First-principles data

According to MACE-MPA-0 (machine-learned potential), RuNb2C [P63/mmc] has a min. optical phonon freq. at Γ (imag. as negative) of 43.18 1/cm.

At the PBEsol level, alpha-hafnium (+4.5% shear strain between [0001] and [11-20]) shows a min. optical phonon freq. at Γ (imag. as negative) of 73.60 1/cm, an electron-phonon coupling constant λ of 0.472 and a mean free path le of conduction electrons at 300 K of 4.378 nm. Measurements on unstrained Hf (P63/mmc) find an electron–phonon coupling constant of 0.34 (by McMillan's formula).

At the PBEsol level, wurtzite aluminum nitride (+1.2% biaxial strain in the (0001) plane) shows a min. optical phonon freq. at Γ (imag. as negative) of 238.2 1/cm, an isotropic average of the lattice thermal conductivity tensor at 300 K of 270.4 W/mK, a 300 K lattice thermal conductivity (LTC) transverse to the c axis of 277.5 W/mK, a lattice contribution to the c-axis thermal conductivity at 300 K of 256.1 W/mK and a mean phonon thermal conductivity κph at 300 K, excluding phonon-isotope scattering of 270.7 W/mK. Experiment gives unstrained AlN (P63mc) a thermal conductivity of 285 W/(m K) (295 K), a thermal conductivity of 170 W/(m K) (packaging ceramic) and a thermal conductivity of 285 W/(m K) (300 K).

At the PBE level, AlB2-type ScB2 [P6/mmm] (at 6 GPa) shows a min. optical phonon freq. at Γ (imag. as negative) of 433.2 1/cm.

At the modified Tersoff (force field) level, lonsdaleite silicon shows a min. optical phonon freq. at Γ (imag. as negative) of 184.1 1/cm.

At the CHGNet 0.3.0 (machine-learned potential) level, yttrium orthoferrite [R-3c] shows a min. optical phonon freq. at Γ (imag. as negative) of -162.4 1/cm.

According to PBEsol, B2 ruthenium aluminide (+1.5% shear strain between [110] and [001]) has a min. optical phonon freq. at Γ (imag. as negative) of 311.4 1/cm, an electron-phonon coupling constant λ of 0.370 and a mean free path le of conduction electrons at 300 K of 8.760 nm.

At the PBEsol level, L12 InAg3 (-0.5% biaxial strain in the (001) plane) (remark: doubtful: the k-mesh, or the interpolation on it, may be too coarse) shows a min. optical phonon freq. at Γ (imag. as negative) of 93.94 1/cm, a phonon-limited basal-plane resistivity at 300 K of 5.224 μΩ·cm, a phonon resistivity ρph parallel to c at T = 300 K of 5.130 μΩ·cm, an electron-phonon coupling constant λ of 0.307 and a mean free path le of conduction electrons at 300 K of 18.27 nm.